DFT results

formula & symmetry & system & theory & remark & result & measured \\
\hline
actinium (111)/Zn3Mo2O9 (001) stack & - & - & r²SCAN+rVV10 with HSE06 band edges & this method failed a lab check: a barrier's change between two metals on one substrate & n-SBH 1.37 eV; p-SBH 3.04 eV & - \\
NaIn2NpCl6 & No. 12 & - & r²SCAN+rVV10 & - & μ_0M_s 0.16 T & - \\
delafossite CuInO2 & No. 166 & - & DFT (r2SCAN) & - & maximum phonon frequency 723 cm^-1; highest zone-center longitudinal optical phonon frequency 715 cm^-1; average phonon wavenumber 311 cm^-1; ΘD from the first moment of the phonon DOS 598 K; maximum phonon gap width Δω_max 101 cm^-1; zero-point energy 57.9 meV atom⁻¹ & - \\
CoIn2 & Fddd & - & hybrid DFT (HSE06) & - & average volume per atom 17.9 Å³ per atom & volume 18.46 Å³/atom (diffraction) \\
MgOs2O6 & No. 136 & transition: Néel & r²SCAN linear response, Monte Carlo & - & Néel temperature from linear-response theory 759 K & - \\
Nd5Co19B6 & P6/mmm & - & DFT (r2SCAN) & - & imaginary part of the interband dielectric function at 3 eV 16; imaginary part of the interband dielectric function at 5 eV 7.4 & - \\
FeCoPdPt & No. 119 & - & DFT (r2SCAN) & - & unscreened free-carrier plasma energy ħω_p 5.97 eV; lowest principal unscreened plasma frequency 5.86 eV; localised surface plasmon Q factor (−ε1/ε2) for 633 nm light 0.20; solar energy absorption of an opaque layer 35 %; visible transmittance T_vis at a film thickness of 10 nm 14 %; width of the hyperbolic region 0.00 eV & - \\
CdS & P63mc & holes & r²SCAN+SOC & - & S (300 K, doping 1e+18 cm⁻³) 573 μV K⁻¹; S (300 K, doping 1e+19 cm⁻³) 377 μV K⁻¹; S (300 K, doping 1e+20 cm⁻³) 193 μV K⁻¹; S (300 K, doping 1e+21 cm⁻³) 69 μV K⁻¹ & - \\
CuMg2GaS4 & No. 121 & - & hybrid DFT (HSE06) & - & theoretical band gap 2.96 eV & - \\
Ca3Au2Zn2Sb4 & P-3m1 & +2.4% biaxial strain in the (0001) plane & PET-MAD-S 1.6 (machine-learned potential) & - & average volume per atom 26.7 Å³ per atom & - \\
SrAg3Se3 & R-3 & Au substituting for Ag, 1 in 12 & DFT-PBEsol & - & electronic DOS in a window of about ±0.4 eV centered on the Fermi energy 0.635 states/eV per atom & - \\
Zr3Au2In & No. 123 & under uniaxial strain of -1% in the [001] direction & DFT (r2SCAN) & - & length of lattice vector a 3.155 angstrom; cell length c 12.25 angstrom; volumetric mass density 10.65 g/cc; mean nearest-neighbour distance 2.994 angstrom; minimum first-shell coordination distance d_min of Au 2.963 angstrom; distance from gold to the furthest atom in its first coordination sphere 3.155 angstrom & - \\
FeNiCu2 & P4mm & - & DFT (r2SCAN) & - & E_form 0.03 eV per atom & - \\
ErPtGe2 & No. 71 & - & DFT (r2SCAN) & - & 450 nm reflectance 47 %; 550 nm reflectance 47 %; 633 nm reflectance 49 %; 650 nm reflectance 49 % & - \\
CoPd5Pb2Bi2Se4 & No. 5 & - & DFT (r2SCAN) & - & energy gain of the FM state over the most stable alternative spin configuration 5 meV per magnetic atom & - \\
Cr2SbO6 & No. 136 & - & r²SCAN+U & - & average volume per atom 10.3 Å³ per atom & - \\